DFT results

When CoPd (space group P4/nmm, #129) is calculated with LDA, the volume is 12.2 Å³/atom. We ran HSE06 on KCuMgSnS4 (space group P31) and found that its volume is 24.4 Å³/atom. When SrPu(BO₃)₂ (space group R-3, #148) is calculated with r2SCAN+U, the volume is 13.3 Å³/atom. We ran r²SCAN on B19 WIr ((010)-plane biaxial strain: -0.75%) and found that its volume is 14.7 Å³/atom. When unstrained WIr (Pmma) is measured, the volume is 14.78 Å³/atom (diffraction). We ran SOGGA on MgLa₂TiO₆ (space group R-3, #148) and found that its volume is 11.9 Å³/atom. As measured, MgLa2TiO6 (P21/c) has a volume of 12.10 Å³/atom (diffraction). We ran r2SCAN+rVV10 on In₁₆CAs₁₅ (space group I-43m, #217) and found that its volume is 27.2 Å³/atom. When AgNaSn₂F₆ (space group R3, #146) is calculated with HSE06, the volume is 16.3 Å³/atom. We ran PBEsol on LaAu₂Li₂ (space group I4/mmm, #139) ((001)-plane biaxial strain: +1.6%) and found that its volume is 20.9 Å³/atom. We ran r²SCAN on Y₂Ni₂Si (space group Immm, #71) and found that its volume is 17.8 Å³/atom. We ran SevenNet-l3i5 (machine-learned potential) on CaCdO2 (space group P4/nmm) and found that its volume is 13.9 Å³/atom. We ran AM05 on CdHgTe₂ (space group P4/mmm, #123) ((3,3) superlattice) and found that its volume is 27.3 Å³/atom. We ran r²SCAN on Ni₈GeSi₂ (space group Immm, #71) and found that its volume is 11.0 Å³/atom.